DFT results

Pt3In7 in Im-3m; DFT-r2SCAN; rms displacement along one axis at 298 K (Pt) 0.080 Å; rms displacement along one axis at 298 K (In) 0.097 Å
Sr2SeS in R-3m, free carriers (electrons); r²SCAN+SOC; Seebeck coefficient at 900 K (doping 1e+18 per cm³) -637 μV/K; Seebeck coefficient at 900 K (doping 1e+19 per cm³) -439 μV/K; Seebeck coefficient at 900 K (doping 1e+20 per cm³) -246 μV/K; Seebeck coefficient at 900 K (doping 1e+21 per cm³) -89 μV/K
Sc2Zn3Ga in Pmm2; DFT-r2SCAN; bulk modulus 89 GPa
zinc orthotitanate in Imma; DFT-r2SCAN; volume 10.8 Å³ per atom [experiment: Zn2TiO4 (P4322): volume = 10.81 Å³/atom (diffraction)]
NaZn2AlS4 in I-42m; DSH; theoretical smallest direct gap 4.470 eV
Ge18Se70Te12 glass; r²SCAN+rVV10 (remark: a learned potential made the glass); electronic dielectric constant 7.78; static dielectric constant 11.2
Pd4Pt4Au in I4/mmm; DFT-r2SCAN; states at the Fermi level 1.39 per eV per atom
NaTl3Cu4Te2O12 in C2/m; DFT-r2SCAN; elastic constant (C44) 49.1 GPa; elastic constant (C55) 21.7 GPa; elastic constant (C66) 8.0 GPa; elastic constant (C15) 6.0 GPa; elastic constant (C25) -4.7 GPa; elastic constant (C35) -17.9 GPa